Computed values

We ran r2SCAN on hexagonal CuMg₃Pd₂Y₃ (P-62m) and found that its nearest neighbours (Mg–Cu) is 2.68 Å, its nearest neighbours (Mg–Pd) is 2.91 Å and its nearest neighbours (Y–Pd) is 3.00 Å.

When glassy Se-Si-Te (20 at.% Si and 18.4 at.% Te, balance Se) is calculated with r2SCAN+D3 (remark: a learned potential made the glass), the formation energy is -0.201 eV/atom.

When hexagonal NiSiV (P-62m) is calculated with SOGGA (remark: not the ground state), the volume is 11.8 Å³ per atom.

We ran HSE06 with spin–orbit coupling on holes in Hg4Te3Se (Pmn21) and found that its Seebeck coefficient at 300 K (doping 1e+18 per cm³) is -20 μV/K, its Seebeck coefficient at 300 K (doping 1e+19 per cm³) is 142 μV/K, its Seebeck coefficient at 300 K (doping 1e+20 per cm³) is 93 μV/K and its Seebeck coefficient at 300 K (doping 1e+21 per cm³) is 21 μV/K.

Experiment gives Ni3S2 (R32) a band gap of 0 eV (a metal, no gap). When Ni3S2 (P-421m) is calculated with r2SCAN, the computed band gap is 0.00 eV.

When orthorhombic Ba₂GaO₅Sc (Imma) is calculated with GW (G₀W₀@r2SCAN), the computed band gap is 4.92 eV.

We ran r2SCAN+rVV10 shifted to the HSE06 gap on RbLiZnCl4 (P21/m) and found that its refractive index at 589 nm (along b) is 1.68, its refractive index at 589 nm (at 8° from a) is 1.70 and its refractive index at 589 nm (nearly perpendicular to the ab plane) is 1.70.

We ran PBEsol on tetragonal Au₂Cd₄Pd (P-4m2) and found that its volume is 19.4 Å³ per atom.

We ran MS-B86bl on PtSe (R3m) (+3% biaxial strain in the (0001) plane) and found that its density of states within about 0.2 eV of the Fermi level is 0.495 states/eV per atom.

We ran r2SCAN on hexagonal Ga₂RuSc₆ (P-62m) and found that its interband ε2 (0.5 eV) is 72, its interband ε2 (0.75 eV) is 59, its interband ε2 (1 eV) is 38, its interband ε2 (1.25 eV) is 27, its interband ε2 (1.5 eV) is 19 and its interband ε2 (2 eV) is 12.

We ran r2SCAN on orthorhombic Fe₂InSc (Pmma) and found that its plasma frequency is 2.45 eV, its rms Fermi velocity is 2.56 ×10⁵ m/s, its resistivity times mean free path is 22.9 ×10⁻¹⁶ Ω m², its lowest plasma frequency is 1.51 eV, its highest plasma frequency is 2.84 eV and its resistivity times mean free path along best axis is 17.2 ×10⁻¹⁶ Ω m².

In the lab, BaTe (Fm-3m) shows a volume of 42.62 Å³/atom (diffraction). We ran r2SCAN+rVV10 on BaTe (Pm-3m) and found that its volume is 37.5 Å³ per atom.